{"compound": "Ba₂Ga₃Si", "space_group": "P-6m2", "method": "DFT-PBEsol", "volume [Å³/atom]": 26.9}
{"compound": "PtPd₃", "space_group": "Cmmm", "method": "DFT-r2SCAN", "volume [Å³/atom]": 15.0}
{"compound": "K3Tl2RhO6", "space_group": "C2/m", "method": "DFT-r2SCAN", "volume [Å³/atom]": 14.8}
{"compound": "w-indium(III) nitride", "method": "r2SCANh", "volume [Å³/atom]": 15.4, "experiment": "volume = 15.39 Å³/atom (diffraction)"}